Computed values

[r²SCAN+rVV10] Fm-3m Cs2PbCl6(110) on F-43m ZnTe(110): ideal work of separation = 0.500 J m-2, closest atomic contact across the interface = 2.23 angstrom, interface dipole = 0.570 eV
[DFT (r2SCAN)] rock-salt CaO in Fm-3m, -3% biaxial strain in the (111) plane (remark: without LO-TO splitting): highest phonon wavenumber at q = 0 (without LO–TO splitting) = 326 cm-1; vs experiment: unstrained CaO (Fm-3m): highest zone-centre phonon = 311 cm⁻¹
[DFT (r2SCAN)] SrAu5In2 in Immm: density of states at the Fermi level with spin-orbit coupling = 0.31 per eV per atom
[DFT (r2SCAN)] La2CoIr in Amm2: n(Ir 5d) per atom summed over filled states = 8.1, occupied Ir 5d band centre relative to E_F = -2.49 eV
[DFT (r2SCAN)] Na2Cu2ThSe4 in C2/m: cell volume per atom = 23 Å^3/atom
[DFT (r2SCAN)] ScRhSb2 in P-3m1, Sb-121 Moessbauer spectrometry: antimony isomer shift referenced to InSb = 1.07 mm/s, antimony nuclear quadrupole coupling e²Qq = -3.06 mm/s, EFG tensor eigenvalue V_zz for Sb = 6.97 ×10²¹ V/m², Sb-site field-gradient asymmetry parameter = 0.00
[hybrid DFT (HSE06)] TaGaP in P4/nmm, fixed TaSiP cell (remark: without LO-TO splitting): highest phonon wavenumber at q = 0 (without LO–TO splitting) = 373 cm-1
[HISS] ZrGe3O8 in P2: theoretical bandgap = 6.1 eV
[r²SCAN with spin–orbit coupling] BiScS3 in R3c, free carriers (electrons) (remark: The undoped crystal's own electrons and holes change the coefficient by 10 μV/K or more up to 10¹⁸ per cm³ at 900 K, and the second set's often at heavier doping and lower temperature too. Those values hang on the gap, and on giving electrons and holes the same relaxation time. r2SCAN usually makes a gap too narrow. HSE06 gives these bands a gap of 1.61 eV): thermopower at 600 K for a doping level of 1e+18 cm⁻³ = -619 uV/K, thermopower at 600 K for a doping level of 1e+19 cm⁻³ = -421 uV/K, thermopower at 600 K for a doping level of 1e+20 cm⁻³ = -230 uV/K, thermopower at 600 K for a doping level of 1e+21 cm⁻³ = -79 uV/K
[DFT (r2SCAN)] Sr4GeN4 in P21/c: constant-volume specific heat capacity at 298 K = 0.398 J/g·K
[r²SCAN with spin–orbit coupling] WO(P2O7) in Pnma, p-type carriers (remark: The holes are so heavy that they may hop rather than move in bands, which the calculation assumes): thermopower at 300 K for a doping level of 1e+18 cm⁻³ = 699 uV/K, thermopower at 300 K for a doping level of 1e+19 cm⁻³ = 501 uV/K, thermopower at 300 K for a doping level of 1e+20 cm⁻³ = 304 uV/K, thermopower at 300 K for a doping level of 1e+21 cm⁻³ = 120 uV/K
[DFT (PBEsol)] Ho4Sb3 in I4/mmm (remark: 4f moments left out): net magnetic moment μ = 0.0 μB per atom
[DFT (r2SCAN)] NdCoGe3 in I4mm: modulus of rigidity (G) = 57.5 GPa, elastic modulus (E) = 146 GPa, Poisson ratio = 0.27, theoretical density = 7.72 g/cm3, bulk modulus under hydrostatic loading = 106 GPa, universal anisotropy = 0.04
[DFT (r2SCAN)] Mg(ClO4)2 in P21/c: EFG tensor eigenvalue V_zz for Mg = 0.25 ×10²¹ V/m², Mg-site field-gradient asymmetry parameter = 0.89, absolute value of the nuclear quadrupole coupling constant of magnesium = 1.18 MHz, position of the highest-frequency peak in the magnesium NQR spectrum = 0.318 MHz, EFG tensor eigenvalue V_zz for Cl = -2.45 ×10²¹ V/m², Cl-site field-gradient asymmetry parameter = 0.53
[r²SCAN+rVV10] RbCuTe in C2/m: m_e* = 0.24 m_e
[DFT (r2SCAN)] Pd5CuIn2 in Pbam, Pt-on-Cu substitution (Pt(Cu)), 1 out of 4: energy of substitution = 0.1 eV
[DFT (r2SCAN)] TbHg in Pm-3m: bare plasma frequency ω_pl = 4.56 eV, √⟨v_F²⟩ = 5.11 ×10⁵ m/s, ρ_0λ product = 13.1 ×10⁻¹⁶ Ω m²
[DFT (r2SCAN)] Na4Al3Si9O24Cl in P1: shortest Si–O bond length = 1.60 angstrom, shortest Al–O bond length = 1.72 angstrom, shortest Na–O bond length = 2.35 angstrom, shortest Na–Cl bond length = 2.87 angstrom
[r²SCAN+rVV10 with HSE06 band edges] rock-salt BaTe, interstitial H (H(i)): E(+/-) - E_VBM = 1.22 eV, E_CBM - E(+/-) = 1.09 eV
[r²SCAN with HSE06 band edges] alpha-BaSn(PO4)2, native O interstitial (O(i)): zero-phonon transition energy for hole capture by the q = -1 defect = 3.15 eV, relaxation energy for hole capture in charge state -1 = 2.64 eV
[HSE06 with spin–orbit coupling] CsAs3O8 in C2/c, p-type carriers: maximum S²σ/τ at 300 K = 6.4 ×10¹⁰ W/(m K² s), maximum S²σ/τ at 600 K = 8.9 ×10¹⁰ W/(m K² s), maximum S²σ/τ at 900 K = 8.8 ×10¹⁰ W/(m K² s)
[r²SCAN with spin–orbit coupling] CrFe2Rh9 in P4/mmm: spin contribution to the magnetization = 0.49 T
[DFT (r2SCAN)] a-Co–Ni–W–P (58 at.% Co, 20 at.% Ni, 7 at.% W and 15 at.% P) (remark: a learned potential made the glass): density (d) = 9.424 g/cm3, mean coordination number = 12.127, avg. bond length = 2.496 angstrom, formation energy = -0.034 eV per atom
[hybrid DFT (HSE06)] Li2PuBr6 in P-31c: theoretical bandgap = 2.2 eV